HSE06 predicts that MnS in P63mc has a largest site-resolved magnetic moment of 4.31 μ_B, a net magnetization of 0.00 T and an energy advantage of parallel spin alignment over the best alternative arrangement of -110 meV per magnetic atom. In experiments on it, the ordered moment is 5 μB (wurtzite, for Mn).
r2SCAN+U predicts that Tl7Fe2F11 in Imm2 has a largest site-resolved magnetic moment of 3.42 μ_B, a net magnetization of 0.00 T and an energy advantage of parallel spin alignment over the best alternative arrangement of -24 meV per magnetic atom.
r2SCAN+U predicts that FeTiSiO5 in C2/c has a largest site-resolved magnetic moment of 3.52 μ_B, a net magnetization of 0.00 T and an energy advantage of parallel spin alignment over the best alternative arrangement of -7 meV per magnetic atom.
r2SCAN+rVV10 gives RbGdTeS in Pmmn a largest site-resolved magnetic moment of 6.98 μ_B, a net magnetization of 0.00 T and an energy advantage of parallel spin alignment over the best alternative arrangement of -3 meV per magnetic atom.
r2SCAN+rVV10 predicts that FeTlAs in Pmm2 has a largest site-resolved magnetic moment of 2.85 μ_B, a net magnetization of 0.00 T, an unsigned degree of spin polarisation at EF of 0.0 % and an energy advantage of parallel spin alignment over the best alternative arrangement of -156 meV per magnetic atom.
PBE+U predicts that inverse spinel Mn2FeO4 in Imma has a largest site-resolved magnetic moment of 3.96 μ_B, a net magnetization of 0.00 T and an energy advantage of parallel spin alignment over the best alternative arrangement of -100 meV per magnetic atom. Measurements on Mn2FeO4 (spinel) find a saturation moment per atom of 0.221 μB.
r2SCAN predicts that NiO(OH) in C2/c has a largest site-resolved magnetic moment of 1.59 μ_B, a net magnetization of 0.00 T and an energy advantage of parallel spin alignment over the best alternative arrangement of -2 meV per magnetic atom.
r2SCAN gives Co2Ni3Be in P4/mmm (remark: the magnetic order is undecided) a largest site-resolved magnetic moment of 2.02 μ_B, a net magnetization of 0.00 T, an unsigned degree of spin polarisation at EF of 0.0 % and an energy advantage of parallel spin alignment over the best alternative arrangement of -2 meV per magnetic atom.
r2SCAN+U predicts that NiAl2GeO6 in R3 (remark: the magnetic order is undecided) has a largest site-resolved magnetic moment of 1.68 μ_B, a net magnetization of 0.26 T and an energy advantage of parallel spin alignment over the best alternative arrangement of 0.0 meV per magnetic atom.
r2SCAN predicts that V2CN in P63/mmc has a largest site-resolved magnetic moment of 0.21 μ_B, a net magnetization of 0.00 T, an unsigned degree of spin polarisation at EF of 0.0 % and an energy advantage of parallel spin alignment over the best alternative arrangement of 0.0 meV per magnetic atom.
r2SCAN+rVV10 gives K4FeO3 in R3 a largest site-resolved magnetic moment of 3.09 μ_B, a net magnetization of 0.29 T and an energy advantage of parallel spin alignment over the best alternative arrangement of 1 meV per magnetic atom.
r2SCAN gives elpasolite K2NaVF6 (remark: the magnetic order is undecided) a largest site-resolved magnetic moment of 1.51 μ_B, a net magnetization of 0.16 T and an energy advantage of parallel spin alignment over the best alternative arrangement of 0.0 meV per magnetic atom.
r2SCAN predicts that K4FeTe3O12 in R3m has a largest site-resolved magnetic moment of 3.94 μ_B, a net magnetization of 0.00 T and an energy advantage of parallel spin alignment over the best alternative arrangement of -33 meV per magnetic atom.
r2SCAN predicts that SrMn2O4 in Ama2 has a largest site-resolved magnetic moment of 3.15 μ_B, a net magnetization of 0.00 T and an energy advantage of parallel spin alignment over the best alternative arrangement of -45 meV per magnetic atom.
r2SCAN gives Mn3Ru3SiAs2 in P-62m a largest site-resolved magnetic moment of 3.85 μ_B, a net magnetization of 1.19 T, an unsigned degree of spin polarisation at EF of 9 % and an energy advantage of parallel spin alignment over the best alternative arrangement of 54 meV per magnetic atom.
r2SCAN predicts that La4NiN in Cmcm has a largest site-resolved magnetic moment of 0.10 μ_B, a net magnetization of 0.02 T, an unsigned degree of spin polarisation at EF of 7 % and an energy advantage of parallel spin alignment over the best alternative arrangement of 82.4 meV per magnetic atom.
r2SCAN+rVV10 predicts that Cs2AgCuBr5 in P4/mmm has a largest site-resolved magnetic moment of 0.35 μ_B, a net magnetization of 0.00 T, an unsigned degree of spin polarisation at EF of 0.0 % and an energy advantage of parallel spin alignment over the best alternative arrangement of -12 meV per magnetic atom.
r2SCAN gives HfMn3Rh4 in R-3m a largest site-resolved magnetic moment of 3.91 μ_B, a net magnetization of 1.33 T, an unsigned degree of spin polarisation at EF of 36 % and an energy advantage of parallel spin alignment over the best alternative arrangement of 26.7 meV per magnetic atom.
PBE gives NbPtSn in F-43m a largest site-resolved magnetic moment of 0.61 μ_B, a net magnetization of 0.17 T, an unsigned degree of spin polarisation at EF of 71 % and an energy advantage of parallel spin alignment over the best alternative arrangement of 29 meV per magnetic atom.
r2SCANh predicts that Ba3V4O12 in Cmm2 has a largest site-resolved magnetic moment of 0.66 μ_B, a net magnetization of 0.00 T and an energy advantage of parallel spin alignment over the best alternative arrangement of -25 meV per magnetic atom.
r2SCAN gives NpIr2Si2 in P4/nmm a largest site-resolved magnetic moment of 3.58 μ_B, a net magnetization of 0.00 T, an unsigned degree of spin polarisation at EF of 0.0 % and an energy advantage of parallel spin alignment over the best alternative arrangement of -19.5 meV per magnetic atom.
r2SCAN predicts that La6CoBi2 in P21/c has a largest site-resolved magnetic moment of 0.29 μ_B, a net magnetization of 0.11 T, an unsigned degree of spin polarisation at EF of 0.0 % and an energy advantage of parallel spin alignment over the best alternative arrangement of 40.2 meV per magnetic atom.
PBEsol gives Heusler Ru2VSi a largest site-resolved magnetic moment of 0.74 μ_B, a net magnetization of 0.00 T, an unsigned degree of spin polarisation at EF of 0.0 % and an energy advantage of parallel spin alignment over the best alternative arrangement of -13 meV per magnetic atom.
PBE gives BaMnF4 in Cmc21 a largest site-resolved magnetic moment of 4.11 μ_B, a net magnetization of 0.00 T and an energy advantage of parallel spin alignment over the best alternative arrangement of -38 meV per magnetic atom. Experimentally, it has an ordered moment of 4.8 μB (for Mn, neutron diffraction).